Q: What does DFT (r2SCAN) give for Al11CrLa (space group C2/m)?
A: The formation energy is -0.18 eV/atom.

Task: estimate the DFT (r2SCAN) result for LiTi2As3O12 (space group R-3c).
Answer: formation energy -2.10 eV/atom

Task: estimate the SCAN result for K2MgCl2Br2 (space group I4/mmm).
Answer: formation energy -2.12 eV/atom

Q: What does hybrid DFT (HSE06) give for hexagonal SnPt?
A: The formation energy is -0.69 eV/atom.
Experiment gives it a formation enthalpy of -117 kJ/mol, or -0.607 eV per atom (at 298 K, by direct calorimetry).

Task: estimate the DFT (r2SCAN) result for InZr2S4 (space group P2/m).
Answer: formation energy -1.52 eV/atom

Task: estimate the r2SCAN+rVV10 result for M'-type TaYO4.
Answer: formation energy -3.62 eV/atom
Experiment gives it a formation enthalpy of -2067 kJ/mol, or -3.571 eV/atom (M' monoclinic, powder, 298 K, oxide melt solution calorimetry with literature oxide enthalpies).

Task: estimate the DFT (LDA) result for B2Se3 (space group P3121).
Answer: formation energy 0.09 eV/atom

Task: estimate the r2SCAN+rVV10 result for Ac2LaCs3Te6 (space group C2/m).
Answer: formation energy -1.77 eV/atom

Task: estimate the r2SCAN+D3(BJ) result for GaAgSiSe4 (space group I-4).
Answer: formation energy -0.52 eV/atom

Q: What does r2SCAN+rVV10 give for LaBa3Te4 (space group Cmmm)?
A: The formation energy is -2.02 eV/atom.

Q: What does DFT (r2SCAN) give for Cu2ZnGeSe2S2 (space group Pmn21)?
A: The formation energy is -0.50 eV/atom.

Q: What does DFT (r2SCAN) give for a configurationally random alloy of La0.65Y0.35NbO4 (space group C2/c)?
A: The formation energy is -3.43 eV/atom.

Q: What does HSE06+D3(BJ) give for Ti3SeS5 (space group R3)?
A: The formation energy is -1.54 eV/atom.

Q: What does hybrid DFT (HSE06) give for Zr2Si (space group I4/mcm) (remark: doubtful: it includes the strain energy of another functional's geometry)?
A: The formation energy is -0.87 eV/atom.
Measurements on it find a formation enthalpy of -50 kcal/mol (CuAl2 type, 298 K).

Q: What does r2SCANh give for Ba2ZnWO6 (space group Fm-3m)?
A: The formation energy is -2.70 eV/atom.

Q: What does DFT (r2SCAN) give for AlMn4Ti (space group F-43m)?
A: The formation energy is -0.09 eV/atom.